Computed values

At the r²SCAN+rVV10 level, tetragonal Ca2Ti2O5Cl2 (I4/mmm) shows a formation energy of -3.28 eV per atom.
When GeS2 (P21/c) is measured, the formation enthalpy is -125 kJ/mol (at 298 K, by fluorine bomb calorimetry). According to r²SCAN+rVV10, β-GeS2 (P21/c) has a formation energy of -0.39 eV per atom.
At the PBEsol+D3(BJ) level, triclinic K6B2SbAsP2 (P1) (remark: doubtful: it includes the strain energy of another functional's geometry) shows a formation energy of -0.29 eV per atom.
At the r²SCAN level, orthorhombic Li2Nb3O3 (Pmma) shows a formation energy of -1.42 eV per atom.
At the optB88-vdW level, tetragonal HfIn2Tl (I-4m2) shows a formation energy of 0.08 eV per atom.
At the r²SCAN level, La3Co2Ga3 (C2/m) shows a formation energy of -0.46 eV per atom.
At the r²SCAN level, SrN2 (I4/mmm) shows a formation energy of -0.65 eV per atom.
According to revTPSS, Mg2Pd (Fd-3m) has a formation energy of -0.47 eV per atom.
According to PET-OMAD-S (machine-learned potential), rhombohedral Pb4GeSe4Te (R3m) has a formation energy of -0.43 eV per atom.
At the r²SCAN level, VIr2Zn2 (Cmmm) shows a formation energy of -0.36 eV per atom.
At the GGA-PBEsol level, orthorhombic Sr2AlInBi4 (Pmma) ((2,2) superlattice) shows a formation energy of -0.41 eV per atom.
According to PBE0, monoclinic Eu2W3O12 (C2/c) has a formation energy of -2.49 eV per atom.
According to r²SCAN+rVV10, Ta2PdTe6 (C2/m) has a formation energy of -0.39 eV per atom.
According to SCAN+rVV10, Cs2AgCl (Cmcm) (remark: doubtful: it includes the strain energy of another functional's geometry) has a formation energy of -1.10 eV per atom.
According to SevenNet-l3i5 (machine-learned potential), trigonal BaAl2Hf2O8 (P-3) has a formation energy of -3.17 eV per atom.
According to r²SCAN+U+rVV10, LiMnInI4 (P21/m) has a formation energy of -0.83 eV per atom.